Calculations on rutile TiO2 [P42/mnm] (under biaxial strain of +2.4% in the (110) plane, other dimensions fixed) with PET-OMat-S (machine-learned potential) yield a strain energy of 21.50 meV atom⁻¹ and a mean in-plane stress σ_∥ (positive = tensile) of 12.57 GPa.
Calculations on InBP2 [R-3m] with r2SCAN (remark: doubtful) yield a ρ_0 × λ (∥ c) of 6.981 10⁻¹⁶ Ω m².
With PBEsol+DMFT at 600 K, we obtain for Y2Mn3O6 [C2/m] (double counting: following, kelvin: 600) a magnetic-ion PDOS normalized to the total DOS at the poorer DMFT gap edge (0 when the gap is absent or determined by a wide band) of 28 % and an average long-lived magnetic moment of the Mn atoms from DMFT of 4.8 Bohr magnetons.
Calculations on TbCl2F [C2/c] with r2SCAN (remark: 4f levels left out) yield a calculated band gap of 5.44 eV.
Calculations on tetragonal spinel MnV2O4 [I41/a] (start: r²SCAN) with G₀W₀@r2SCAN yield a CBM exchange splitting ΔE_ex (G₀W₀/r²SCAN) of 0.26 eV and a valence band edge spin splitting (G0W0 on r2SCAN) of 1.44 eV.
With PBEsol, we obtain for LiMg4In [Cmmm] a phonon contribution to the resistivity at T = 300 K along the best-conducting axis of 7.94 micro-ohm cm, a ρ_max/ρ_min over crystal directions of 1.06, a ρ_ph(77 K) from Ziman's resistivity formula of 1.33 micro-ohm cm, a phonon-limited (1/ρ)(dρ/dT) at T = 300 K of 0.36 % per K, a Drude relaxation time at 300 K of 13.7 fs and a ħω_p (PBEsol) of 6.63 eV.
With r2SCAN, we obtain for RbTiO2F [Pmm2] a magnetic moment of 0.00 μ_B/atom.
Calculations on NaCu4As2 [R-3m] with r2SCAN yield a magnetic moment of 0.00 μ_B/atom.
With r2SCAN, we obtain for Tl2SiF6 [Fm-3m] (gap: own, wavelength: 589, thickness: 500) a calculated absorption onset relative to the band gap of 0.00 eV, a calculated Kane energy at the minimum direct band gap of 4.21 eV, a variation of the optical absorption onset with polarisation of 0.00 eV, an α(589 nm) of 0.00 per μm, a maximum theoretical power conversion efficiency (PCE) of a solar absorber layer 500 nm thick of 0.0 % and an optical constant n at 589 nm of 1.71. Experimentally, it has a refractive index of 1.546 (powder, at 589 nm, grain immersion in white light).
Calculations on CuAu-ordered GaAlN2 [P-4m2] (+2.4% biaxial strain in the (001) plane) with PBEsol (remark: doubtful) yield a directionally averaged hole effective mass (harmonic mean) of 0.542 m0.
With r2SCAN+rVV10, from the Fermi surface, we obtain for Pt3HgIn2 [P6/mmm] a mean plasma frequency of 5.60 eV.
Calculations on LiBeN [P4/nmm] with rev-vdW-DF2 yield a V/N of 7.2 Å3/atom. Measurements on LiBeN (P21/c) find a volume of 8.58 Å³/atom (diffraction).
With r2SCAN, we obtain for K2AgF6 [C2/m] a density ρ of 3.72 g/cm3, a formation energy with respect to competing phases of -46 meV atom⁻¹ and an E_coh of 3.11 eV per atom.
Calculations on KBa3 [Fm-3m] with r2SCAN+D4 (remark: doubtful: it includes the strain energy of another functional's geometry) yield a ΔH_mix from the Im-3m end members K and Ba of 119.3 meV atom⁻¹.
With PBEsol, we obtain for BeHgS2 [P-4m2] an average electron effective mass of 0.16 m0.
With r2SCAN+rVV10, we obtain for Hg2UO4 [C2/m] a calculated band gap of 1.52 eV.
Calculations on MoN [P63/mmc] with PBEsol yield a density ρ of 7.34 g/cm3 and a N(E_F) of 0.60 per eV per atom. When MoN (hexagonal) is measured, the density is 9.2 g/cm³ (298 K).
Calculations on Ni2B [I4/mcm] with PBEsol yield a lattice constant a of 4.920 Å, a c of 4.208 Å, a density ρ of 8.358 g/cm3 and a ⟨d_NN⟩ of 2.108 Å. In experiments on Ni2B (I4/mcm), a = 4.99, c = 4.245 Å (CuAl2 type (C16), X-ray diffraction) and the density is 7.9 g/cm³ (CuAl2 type).
With r2SCAN+D3, we obtain for CuTe2I [C2221] a magnetic moment of 0.00 μ_B/atom.
Calculations on TiRu3Al2 [P-3m1] with PET-OMAD-S (machine-learned potential) yield a lowest q = 0 optical phonon frequency ν_opt (minus sign if imaginary) of 162.0 1/cm.
Calculations on CuSeCN [P63mc] with r2SCAN, of the electrons alone, at long wavelengths yield a birefringence Δn of 0.453 and a real part of the refractive index of 2.149.
Calculations on CuMo3Te4 [P-1] with r2SCAN yield a density ρ of 7.59 g/cm3, a formation energy with respect to competing phases of 53 meV atom⁻¹, an E_coh of 3.94 eV per atom and a N(E_F) of 0.40 per eV per atom.
Calculations on LiCa3Ag2P3 [Amm2] with an optimally tuned hybrid (PBE-based) yield a tuned short-range exact-exchange admixture of 22.4 % and a mean-square spread of the Wannier orbital chosen for optimal tuning of 3.11 Å².
With r2SCAN, we obtain for tetragonal BaO2 ((001) in-plane biaxial strain of -1.2%) a lowest q = 0 optical phonon frequency ν_opt (minus sign if imaginary) of 174.4 1/cm.
With r2SCAN, we obtain for tetragonal YC2 [I4/mmm] (external pressure of 3 GPa) a lattice constant a of 3.639 Å, a c of 6.154 Å, a density ρ of 4.601 g/cm3, a ⟨d_NN⟩ of 1.672 Å, a shortest Y nearest-neighbour distance of 2.431 Å and a first-shell Y bond distance (max.) of 2.653 Å. Experiment gives YC2 (CaC2 type, I4/mmm) at ambient pressure a = 3.664, c = 6.169 Å (297 K, neutron diffraction). Experiment gives YC2 (I4/mmm) at ambient pressure a density of 4.58 g/cm³ (X-ray density).
Calculations on Na3Sc(BO3)2 [P21/c] with r2SCAN yield a formation energy of -2.68 eV per atom.
With rev-vdW-DF2, we obtain for PtSTe [P-6m2] a N(E) within ~0.2 eV of E_F of 0.596 states/eV per atom.
Calculations on KAg3S2 [P-3m1] with r2SCAN+rVV10 yield a V/N of 25.6 Å3/atom.
With r2SCAN, we obtain for KLi2ThP2 [P-3m1] a density ρ of 3.52 g/cm3, a formation energy with respect to competing phases of 59 meV atom⁻¹, an E_coh of 3.75 eV per atom and a N(E_F) of 0.33 per eV per atom.
With AM05, we obtain for rock-salt NaBr an average electron effective mass of 0.32 m0.
With LAK, we obtain for Ba2ZnP2 [Ibam] a density ρ of 4.53 g/cm3 and a formation energy with respect to competing phases of -59 meV atom⁻¹.
Calculations on NbPtGe [Pnma] with r2SCAN yield a magnetic moment of 0.00 μ_B/atom.